Simulation summary

We ran r2SCAN+U on triclinic Hf3O16V4 [P-1, triclinic] and found that its shear modulus G is 58 GPa and its E is 154 GPa. When cubic ordered In0.75Ga0.25Sb [P-43m, cubic] is calculated with r2SCAN+rVV10, the electric field gradient asymmetry η at the antimony nucleus is 0.00, the Sb quadrupolar coupling constant C_Q (absolute value) is 48.6 MHz and the position of the highest-frequency peak in the antimony NQR spectrum is 14.6 MHz. When orthorhombic InNb4Pd [Cmmm, orthorhombic] is calculated with DFT-PBEsol, the atomic volume is 17.3 Å3/atom. When a stack of two VO(OH)2 monolayers is calculated with r2SCAN+rVV10 (remark: this method failed a lab check: normal stiffness), the normal interface stiffness (K_nn) is 258.7 GPa/nm. When monolayer MoS2 on NbC(100) is calculated with r2SCAN+rVV10, the work of separation without relaxation is 0.739 J/m2, the interface distance d is 2.95 angstrom, the contact work function is 3.70 eV and the E_vac(with sheet) − E_vac(without sheet) is 0.721 eV. When neutral antisite antimony on the hafnium sublattice in monoclinic HfSbSe4 [C2/m, monoclinic] (36-atom cell, chemical potentials of the pure elements) is calculated with rev-vdW-DF2 (remark: doubtful: it includes the strain energy of another functional's geometry), the formation energy E_f is 3.93 eV. When GeS [R-3m] (temperature: 300, bands: hse06, carriers: holes, doping: 19) is calculated with strained cells' stresses (r2SCAN+rVV10), the longitudinal modulus used as AMSET input is 67 GPa. When cubic CdLiPtTa [F-43m, cubic] is calculated with DFT-PBEsol, the effective mass of electrons is 1.96 m_0. We ran r2SCAN with HSE06's shift on amorphous As16Ge9Se46Te29 (remark: a learned potential made the glass) and found that its n(1550 nm) is 3.181. We ran DFT-r2SCAN on rhombohedral Bi3O6Y [R-3, rhombohedral] and found that its highest longitudinal-optic (LO) polar mode frequency is 630 cm-1. When TiNbSb [Pnma] is calculated with DFT-r2SCAN, the V_zz(Ti) is 4.07 ×10²¹ V/m², the electric field gradient asymmetry η at the titanium nucleus is 0.70, the Ti quadrupolar coupling constant C_Q (absolute value) is 24.3 MHz, the position of the highest-frequency peak in the titanium NQR spectrum is 4.94 MHz, the V_zz(Nb) is 6.03 ×10²¹ V/m² and the electric field gradient asymmetry η at the niobium nucleus is 0.72. We ran r2SCAN with HSE06 band edges on the YZn–O-terminated diamond(001) interface (remark: this method failed its lab check) and found that its n-type SBH is 4.19 eV and its p-type SBH is 1.11 eV. When monoclinic GeMgO3 [P21/m, monoclinic] is calculated with r2SCAN+rVV10 (remark: without LO-TO splitting), the highest optical phonon frequency at Γ is 878 cm-1. Measurements on GeMgO3 (R-3) find a highest zone-centre phonon of 722 cm⁻¹ (powder, Raman and infrared spectroscopy). We ran DFT-r2SCAN on rhombohedral BiS2Sc [R-3m, rhombohedral] and found that its C11 is 98.1 GPa, its C12 is 40.0 GPa, its C13 is 31.7 GPa, its C33 is 216 GPa, its C44 is 7.5 GPa and its C14 is 1.1 GPa. When triclinic In2O6VZn [P1, triclinic] is calculated with r2SCAN+U, the V 3d PDOS per atom integrated over occupied states is 2.9, the vanadium 3d band centre (filled states only, valence band top at zero) is -3.35 eV, the O 2p PDOS per atom integrated over occupied states is 5.0 and the oxygen 2p band centre (filled states only, valence band top at zero) is -3.51 eV. When C14H13N2O6V [P-1] is calculated with r2SCAN+rVV10, the electron effective mass along a direction 25° from [101] is 22 m_0 and the electron effective mass along a direction 11° from [10−1] is 29 m_0.